Calculated properties

β-magnesium dichloride (MgCl2) [P-3m1] by r²SCAN+rVV10 → entropy of lattice vibrations at 50 K 6.6 J/(mol K), entropy of lattice vibrations at 100 K 24.6 J/(mol K), entropy of lattice vibrations at 200 K 60.3 J/(mol K), entropy of lattice vibrations at 298 K 86.4 J/(mol K), entropy of lattice vibrations at 600 K 136.2 J/(mol K), entropy of lattice vibrations at 1000 K 174.0 J/(mol K) [experimental value: MgCl2 (R-3m): standard entropy = 89.61 J/(mol K) (298.15 K, evaluated compilation)]
LaBiO2Se [P2_1/m] by DFT-r2SCAN → entropy of lattice vibrations at 50 K 22.0 J/(mol K), entropy of lattice vibrations at 100 K 59.0 J/(mol K), entropy of lattice vibrations at 200 K 118.5 J/(mol K), entropy of lattice vibrations at 298 K 161.0 J/(mol K), entropy of lattice vibrations at 600 K 243.0 J/(mol K), entropy of lattice vibrations at 1000 K 305.5 J/(mol K)
orthorhombic digallium triselenide (Ga2Se3) [Imm2] by r²SCAN+rVV10 → entropy of lattice vibrations at 50 K 24.5 J/(mol K), entropy of lattice vibrations at 100 K 67.0 J/(mol K), entropy of lattice vibrations at 200 K 134.0 J/(mol K), entropy of lattice vibrations at 298 K 179.5 J/(mol K), entropy of lattice vibrations at 600 K 263.5 J/(mol K), entropy of lattice vibrations at 1000 K 327.0 J/(mol K) [experimental value: Ga2Se3 (cubic zinc blende with disordered cation vacancies, F-43m): standard entropy = 183.2 J/(mol K) (powder, 298 K, integration of measured heat capacity)]
CdP2 [I4122] by DFT-r2SCAN → entropy of lattice vibrations at 50 K 12.3 J/(mol K), entropy of lattice vibrations at 100 K 32.1 J/(mol K), entropy of lattice vibrations at 200 K 65.4 J/(mol K), entropy of lattice vibrations at 298 K 90.0 J/(mol K), entropy of lattice vibrations at 600 K 138.9 J/(mol K), entropy of lattice vibrations at 1000 K 176.4 J/(mol K)
ZnNiScO4 [C2/c] by r²SCAN+U → entropy of lattice vibrations at 50 K 4.9 J/(mol K), entropy of lattice vibrations at 100 K 24.5 J/(mol K), entropy of lattice vibrations at 200 K 75.6 J/(mol K), entropy of lattice vibrations at 298 K 123.2 J/(mol K), entropy of lattice vibrations at 600 K 228.2 J/(mol K), entropy of lattice vibrations at 1000 K 313.6 J/(mol K)
Ba3AlHO4 [Pnma] by DFT-r2SCAN → entropy of lattice vibrations at 50 K 26.1 J/(mol K), entropy of lattice vibrations at 100 K 79.2 J/(mol K), entropy of lattice vibrations at 200 K 164.7 J/(mol K), entropy of lattice vibrations at 298 K 229.5 J/(mol K), entropy of lattice vibrations at 600 K 365.4 J/(mol K), entropy of lattice vibrations at 1000 K 474.3 J/(mol K)
CuNiV4O12 [C2] by r²SCAN+U → entropy of lattice vibrations at 50 K 29 J/(mol K), entropy of lattice vibrations at 100 K 97 J/(mol K), entropy of lattice vibrations at 200 K 241 J/(mol K), entropy of lattice vibrations at 298 K 358 J/(mol K), entropy of lattice vibrations at 600 K 617 J/(mol K), entropy of lattice vibrations at 1000 K 833 J/(mol K)
RbSbO2 [C2/c] by DFT-r2SCAN → entropy of lattice vibrations at 50 K 21.2 J/(mol K), entropy of lattice vibrations at 100 K 50.0 J/(mol K), entropy of lattice vibrations at 200 K 93.6 J/(mol K), entropy of lattice vibrations at 298 K 125.6 J/(mol K), entropy of lattice vibrations at 600 K 188.8 J/(mol K), entropy of lattice vibrations at 1000 K 238.4 J/(mol K)
CuSb2F12 [P-1] by r²SCAN+rVV10 → entropy of lattice vibrations at 50 K 36 J/(mol K), entropy of lattice vibrations at 100 K 111 J/(mol K), entropy of lattice vibrations at 200 K 252 J/(mol K), entropy of lattice vibrations at 298 K 364 J/(mol K), entropy of lattice vibrations at 600 K 596 J/(mol K), entropy of lattice vibrations at 1000 K 778 J/(mol K)
AgCu2TaS4 [P-42m] by DFT-r2SCAN → entropy of lattice vibrations at 50 K 39.2 J/(mol K), entropy of lattice vibrations at 100 K 97.6 J/(mol K), entropy of lattice vibrations at 200 K 194.4 J/(mol K), entropy of lattice vibrations at 298 K 263.2 J/(mol K), entropy of lattice vibrations at 600 K 396.0 J/(mol K), entropy of lattice vibrations at 1000 K 496.0 J/(mol K)
Na2Zn(SO4)2·4H2O [P2_1/c] by DFT-r2SCAN → entropy of lattice vibrations at 50 K 30 J/(mol K), entropy of lattice vibrations at 100 K 108 J/(mol K), entropy of lattice vibrations at 200 K 260 J/(mol K), entropy of lattice vibrations at 298 K 382 J/(mol K), entropy of lattice vibrations at 600 K 670 J/(mol K), entropy of lattice vibrations at 1000 K 925 J/(mol K)
Sr2TeF2 [I4/mmm] by DFT-r2SCAN → entropy of lattice vibrations at 50 K 21.0 J/(mol K), entropy of lattice vibrations at 100 K 62.5 J/(mol K), entropy of lattice vibrations at 200 K 128.5 J/(mol K), entropy of lattice vibrations at 298 K 174.0 J/(mol K), entropy of lattice vibrations at 600 K 258.0 J/(mol K), entropy of lattice vibrations at 1000 K 321.0 J/(mol K)